DFT results

Task: estimate the PET-MAD, harmonic, at constant volume, on a structure that the potential relaxed and DFT didn't result for TiWO₅ (#14).
Answer: harmonic heat capacity at 298 K by a learned potential 128.8 J/(mol K)

Q: What does r²SCAN give for Sr2CaAg4Zn3 (P-4m2)?
A: The energy above the convex hull is 77 meV per atom, the E_coh per atom is 2.37 eV atom⁻¹, the density of states at the Fermi level is 0.52 per eV per atom, the unrenormalised electronic heat capacity coefficient is 12.3 mJ/(mol K²) and the calculated density is 5.89 g cm⁻³.

Task: estimate the r²SCAN result for Mg₂NiPd (#225).
Answer: energy above the convex hull 56 meV per atom, E_coh per atom 3.43 eV atom⁻¹, density of states at the Fermi level 0.44 per eV per atom, unrenormalised electronic heat capacity coefficient 4.16 mJ/(mol K²) and calculated density 6.01 g cm⁻³

Task: estimate the r²SCAN result for glassy W₈₀Si₂₀ (remark: a learned potential made the glass).
Answer: density of states at the Fermi level 0.56 per eV per atom and bare Sommerfeld coefficient 1.6 ×10⁻⁴ k_B/K per atom

Task: estimate the r²SCAN result for Ta₂N (#162).
Answer: Cv(50 K) 14.4 J/(mol K), Cv(100 K) 34.5 J/(mol K), Cv(200 K) 51.9 J/(mol K), Cv(298 K) 60.9 J/(mol K), Cv(600 K) 70.5 J/(mol K) and Cv(1000 K) 73.2 J/(mol K)
Measurements on Ta2N (P63/mmc) find a heat capacity of 67.8 J/(mol K) (300 K, bulk material).

Q: What does r2SCAN+rVV10 give for C12H12Ag2N8Zn (P-421c)?
A: The Cv(50 K) is 91 J/(mol K), the Cv(100 K) is 175 J/(mol K), the Cv(200 K) is 266 J/(mol K), the Cv(298 K) is 354 J/(mol K), the Cv(600 K) is 570 J/(mol K) and the Cv(1000 K) is 700 J/(mol K).

Q: What does a learned potential, harmonic, on a structure that the potential relaxed and DFT didn't give for Sr₄Mg₄Co₃Sn(PO₄)₈ (#1)?
A: The upper-to-lower edge frequency ratio of the lowest phonon band gap (machine-learning potential, 1 if no gap) is 1.02, the zero-point energy from a machine-learned potential is 85.7 meV per atom and the S_vib (298 K, MLIP) is 931 J/(mol K).

Q: What does PBEsol give for WZ AlAs?
A: The direction-averaged CLTE at 300 K is 3.586 10⁻⁶/K, the Grüneisen parameter at 300 K is 0.486, the CP(T = 300 K) is 44.24 J/(mol K) and the entropy at 298.15 K is 55.88 J/(mol K).
As measured, AlAs (F-43m) has a linear thermal expansion coefficient of 5.2 10⁻⁶/K (300 K), a Grüneisen parameter of 0.66 (high-temperature value, thermal expansion) and a heat capacity of 46 J/(mol K) (single crystal). As measured, AlAs (cubic, F-43m) has a standard entropy of 60.2 J/(mol K) (298 K).

Task: estimate the r²SCAN result for Zr₄Co₃Ir (#47).
Answer: energy above the convex hull 0.0 meV per atom, E_coh per atom 5.99 eV atom⁻¹, density of states at the Fermi level 0.58 per eV per atom, unrenormalised electronic heat capacity coefficient 10.96 mJ/(mol K²), calculated density 9.00 g cm⁻³ and ΔEf with SOC -0.486 eV atom⁻¹

Task: estimate the PET-OMAD-S (machine-learned potential) result for WC-type RuB.
Answer: softest optical mode frequency at q = 0 (negative if unstable) 567.2 1/cm, direction-averaged CLTE at 300 K 5.500 10⁻⁶/K, CTE perpendicular to c at 300 K 5.642 10⁻⁶/K, linear expansion coefficient α∥c at 300 K 5.214 10⁻⁶/K, Grüneisen parameter at 300 K 1.595 and CP(T = 300 K) 37.34 J/(mol K)

Task: estimate the r²SCAN result for cubic BaF₂ (#225).
Answer: 300 K volume 20.17 Å³/atom, theoretical density at a temperature of 300 K 4.81 g cm⁻³, bulk modulus without zero-point or thermal effects 61 GPa, 0 K bulk modulus 59 GPa, 300 K bulk modulus 57 GPa and constant-pressure heat capacity at 300 K 71.7 J/(mol K)
As measured, it has a volume of 19.86 Å³/atom (diffraction), a density of 4.89 g/cm³ (fluorite, single crystal), a bulk modulus of 57 GPa (cubic, polycrystal, 293 K) and a heat capacity of 71.21 J/(mol K) (fluorite, 298 K).

Task: estimate the PBEsol+DMFT result for Ca₂FeCo₃Si₂P₂ (#5) (-2.4% isotropic strain within the (001) plane).
Answer: γel 18.62 mJ/(mol K²)